At the revPBE level, 3R-silver indium oxide (P = 16 GPa) shows a theoretical energy band gap of 0.57 eV. As measured, AgInO2 (3-layer polytype, R-3m) at ambient pressure has a band gap of 2.05 eV (powder, diffuse reflectance).